DFT results

At the DFT-r2SCAN level, Al1 Zr3 in I4/mmm shows a mean Bader charge (Zr) of 0.39 e and a mean Bader charge (Al) of -1.18 e.
According to r2SCAN+U, Cs1 Fe1 O8 S2 in P-3 (at 300 K) has a frequency below which heat is carried in 100 nm grains (50%) of 66 cm-1 and a frequency below which heat is carried in 100 nm grains (90%) of 284 cm-1.
According to r2SCAN+rVV10 with HSE06 band edges, N at the S position (N_S) in ordered Mg0.25Cd0.75S in P-43m (in the growth that favours it most) has a formation energy with Fermi level at valence band top (charge +2) of 2.51 eV, a formation energy with Fermi level at valence band top (charge 0) of 3.35 eV and a formation energy with Fermi level at valence band top (charge -1) of 4.17 eV.
As measured, La3 Lu1 Se6 (Pnnm) has a band gap of 1.26 eV (powder, diffuse reflectance). According to PBE0, La3 Lu1 Se6 in Pnnm (on the r2SCAN+rVV10 structure) has a computed least direct gap of 1.66 eV.
According to DFT-r2SCAN, Ni3 W1 in Pmmn has a unscreened plasma energy of free electrons of 3.93 eV, a least unscreened plasma energy over polarisations of 2.70 eV, a lowest plasmon of 15.96 eV, a sunlight absorbed by an opaque piece of 39 %, a daylight through a 10 nm film of 10 % and a width of hyperbolic range of 0.00 eV.
According to r2SCAN+rVV10, As2 P1 Sn4 in I-42m has a field gradient Vzz (P) of -3.61 ×10²¹ V/m² and a field gradient's asymmetry (P) of 0.00.
According to r2SCAN+SOC, Pb1 S3 in P21/m (remark: The undoped crystal's own electrons and holes change the coefficient by 10 μV/K or more up to 10¹⁸ per cm³ at 600 K and up to 10¹⁹ at 900 K, and the second set's often at heavier doping and lower temperature too. Those values hang on the gap, and on giving electrons and holes the same relaxation time. r2SCAN usually makes a gap too narrow. HSE06 gives these bands a gap of 0.60 eV) has a undoped Seebeck coefficient (best conducting, 300 K) of 45 μV/K, a undoped Seebeck coefficient (best conducting, 600 K) of 35 μV/K, a undoped Seebeck coefficient (best conducting, 900 K) of 31 μV/K, a undoped Seebeck coefficient (second, 300 K) of -207 μV/K, a undoped Seebeck coefficient (second, 600 K) of -134 μV/K and a undoped Seebeck coefficient (second, 900 K) of -98 μV/K.
According to DFT-r2SCAN, a Li–P defect pair (Li_Ga–P_N) in Ga1 N1 (remark: Li_Ga–P_N can rearrange into a lower defect) has a binding energy (positive if they attract) (Li_Ga(-1) + P_N(0) → Li_Ga–P_N(-1)) of 1.03 eV and a binding energy (positive if they attract) (Li_Ga(-2) + P_N(0) → Li_Ga–P_N(-2)) of 0.23 eV.
According to r2SCAN+U, the (111) surface of Bi2NiMnO6 in C2/c (ending in O (out of Bi2O2) over Bi2O (out of Bi2O2) and O, from the bulk band edges) has a surface electron affinity of 3.81 eV.
According to r2SCAN+rVV10, CsKGeSe2S in C2/m has a formation energy of -1.07 eV per atom.
At the r2SCAN+rVV10 level, La3ZrO in Pm-3m shows a mean Bader charge (La) of 0.74 e, a mean Bader charge (Zr) of -0.76 e and a mean Bader charge (O) of -1.45 e.
According to DFT-r2SCAN, Au1 Co1 Ti3 in Cmcm has a magnetisation of 0.20 T and a spin polarisation at Fermi level of 25 %.
At the r2SCAN with HSE06 band edges level, Sn at the In position (Sn_In) in bixbyite In2O3 in Ia-3 (site 8a at 0 0 0) (remark: further charges may be stable; Its formation energy is below zero at every Fermi level, so either the crystal takes up this defect in bulk, or a competing phase that would limit it isn't listed) shows a transition level below conduction band (+1/0) of 0.03 eV.
At the DFT-r2SCAN level, the (010) surface of Ge6SiC in Cm (5.6 Å film) shows a computed band gap of 0.00 eV.
At the DFT-HSE06 level, In2PbCl2Br2 in C2/m (-1.2% biaxial strain in the (001) plane) shows a computed smallest direct gap of 2.410 eV.
According to DFT-r2SCAN, Mn1 O3 Zr1 in R3c has a lattice constant a of 5.393 Å, a lattice constant c of 14.46 Å, a density of 5.313 g/cm³, a mean distance to the nearest neighbour of 2.062 Å, a shortest distance from Mn to its first shell of neighbours of 2.101 Å and a longest distance from Mn to its first shell of neighbours of 2.328 Å.
At the r2SCAN+rVV10 level, C16H19NO3S in P21 shows an electrons per atom (filled shells, N 2p) of 3.5, a band centre from the valence band top (filled shells, N 2p) of -4.35 eV, an electrons per atom (filled shells, S 3p) of 1.5 and a band centre from the valence band top (filled shells, S 3p) of -7.31 eV.
At the DFT-r2SCAN level, Mn2 Ru1 V3 in P4/mmm shows a shear modulus of 93.8 GPa, a Young's modulus of 222 GPa, a Poisson ratio of 0.18, a density of 7.53 g/cm³, a hydrostatic bulk modulus of 117 GPa and a universal anisotropy index of 0.02.
According to SG4, Ba1 O12 Sr3 Ti4 in Amm2 has a volume of 12.1 Å³ per atom.
According to r2SCAN+rVV10, Rb3La3ZrTe8 in R-3m has a formation energy of -1.56 eV per atom.
At the HSE06+BSE level, Br1 H4 P1 in P4/nmm (+1.5% shear strain between [100] and [001]) shows a refractive index at 589 nm with excitons of 2.203.
According to DFT-r2SCAN, TlMo3Se3 in P63/m has a daylight through a 10 nm film of 28 %, a width of hyperbolic range of 0.36 eV and a mean interband ε2 from 800 to 2500 nm of 0.78.
According to MVS, CaSe in R-3m has a mean electron effective mass of 0.39 electron masses.
According to PBEsol+SOC, Cr2 Ir1 Rh1 Zr4 in P4/mmm (on the lattice of Nb4Cr2IrRh) has a net magnetic moment of 0.10 μB per atom.
According to DFT-PBEsol, Cu1 In1 Sb1 in F-43m has a volume of 21.6 Å³ per atom.
At the r2SCAN+U level, FeScO3 in Pnma shows a hole mass (along a) of 1.1 m_e and a hole mass (along c) of 1.2 m_e.
According to DFT-r2SCAN, Al1 Cu1 Pt2 in P4/mmm has a volume of 13.8 Å³ per atom.
At the r2SCAN+rVV10 level, CuS2F in C2221 shows a vibrational free energy (50 K) of 44 meV/atom, a vibrational free energy (100 K) of 41 meV/atom, a vibrational free energy (200 K) of 26 meV/atom, a vibrational free energy (298 K) of 1 meV/atom, a vibrational free energy (600 K) of -115 meV/atom and a vibrational free energy (1000 K) of -327 meV/atom.
At the rVV10 level, Ba2 Cu1 Zn1 in R3m shows an elastic constant C13 of 9.92 GPa, an elastic constant C33 of 21.79 GPa, an elastic constant C44 of 5.34 GPa, a Poisson's ratio (Hill average) of 0.319, a longitudinal speed of sound in a polycrystal of 2.377 km/s and a transverse speed of sound in a polycrystal of 1.226 km/s.
According to r2SCAN+U, CaYV2O6 in Pc has a gap slope with pressure of -11.1 meV/GPa, a computed gap slope with log volume of 2.11 eV, a computed least direct gap slope with log volume of 2.24 eV, a log moment slope with log volume of 0.33 and a hydrostatic bulk modulus of 190 GPa.
According to r2SCAN+rVV10 with HSE06 band edges, rhombohedral KLaTe2(10-14) grown on cubic InSb(110) has a valence offset (film less substrate) of -0.972 eV and a conduction offset (film less substrate) of 0.899 eV.
According to r2SCAN+rVV10, Se5 Sr1 Y4 in R-3m has a density of states within about 0.4 eV of the Fermi level of 0.395 states/eV per atom.